Computed values

1. BeTe in P42/mnm, at 2 GPa: PBEsol average volume per atom 22.4 Å3/atom
2. InGaAl4P2As4 in Cm, +1% biaxial strain in the (100) plane: GFN1-xTB (tight binding) average volume per atom 22.6 Å3/atom
3. WCoNi₆ in Fmmm: HSE06 (remark: doubtful) average volume per atom 11.4 Å3/atom
4. BeAg₂SnTeSe₃ in P1: r2SCAN+D3(BJ) average volume per atom 25.4 Å3/atom
5. RbKCuF₆ in P312: r²SCAN average volume per atom 19.1 Å3/atom
6. RbKMg2As2 in P4mm: r2SCAN+rVV10 average volume per atom 27.3 Å3/atom
7. La₂HfO₅ in Pnma: r²SCAN average volume per atom 16.4 Å3/atom
8. beta-cristobalite SiO₂ in I4̄2d, -2% [110] uniaxial strain: PET-MAD-S 1.6+D3(BJ) (machine-learned potential) average volume per atom 14.4 Å3/atom [experiment: unstrained SiO2 (P3221): volume 12.54 Å³/atom (diffraction)]
9. Ta₄Ru₅Al in P4/mmm: r²SCAN average volume per atom 15.3 Å3/atom
10. K₂AgCl₃F in Immm: r2SCAN+rVV10 average volume per atom 24.2 Å3/atom
11. In₃GaN₄ in I4̄2m, (001) in-plane biaxial strain of +1%: GFN1-xTB (tight binding) average volume per atom 16.2 Å3/atom
12. AgAlTe2 in I-42d, -1.6% uniaxial strain along [110]: r2SCAN+SOC average volume per atom 30.6 Å3/atom [experiment: unstrained AgAlTe2 (I-42d): volume 29.31 Å³/atom (diffraction)]
13. VS in P-6m2: PBEsol average volume per atom 12.7 Å3/atom [experiment: VS (P63/mmc): volume 14.21 Å³/atom (diffraction)]
14. BeZnSi₂SbP₃ in P1: PBEsol average volume per atom 19.3 Å3/atom
15. Pt₃Ge₀.₇₅Ga₀.₂₅ in I4/mcm, random mixed crystal: r²SCAN (remark: The cell didn't keep the structure that is given, since the atoms of one kind of site moved 0.19 Å together, so its values are those of a distorted form) average volume per atom 15.3 Å3/atom
16. YNi2Si2 in P4/nmm: r²SCAN average volume per atom 14.7 Å3/atom [experiment: YNi2Si2 (I4/mmm): volume 14.97 Å³/atom (diffraction)]
17. SrTlO₆Br in P312: HSE06 (remark: doubtful: two programs disagree under PBEsol) average volume per atom 14.5 Å3/atom
18. Mn₂Ga₂S₅ in P3̄m1, ferromagnetic (112̄0) planes stacked antiferromagnetically: r2SCAN+rVV10 average volume per atom 19.8 Å3/atom
19. TiTaMoIr in F4̄3m: HSE06 average volume per atom 15.5 Å3/atom
20. TiMoZn₂ in P4/mmm: r²SCAN average volume per atom 14.6 Å3/atom
21. CF₄ phase II, pressure: 0.5 GPa: PET-OMAD-S+D3(BJ) (machine-learned potential) average volume per atom 13.1 Å3/atom [experiment: CF4 (C2/c) at ambient pressure: volume 13.32 Å³/atom (diffraction)]
22. K4MnNp3S8 in R-3m: r2SCAN+rVV10 average volume per atom 25.6 Å3/atom
23. InNpSnCl₆ in P3̄1c: r2SCAN+rVV10 average volume per atom 32.6 Å3/atom
24. Sn₂Si₃C₃ in Pm, (100) in-plane biaxial strain of +0.5%: PET-MAD-S 1.6 (machine-learned potential) average volume per atom 15.9 Å3/atom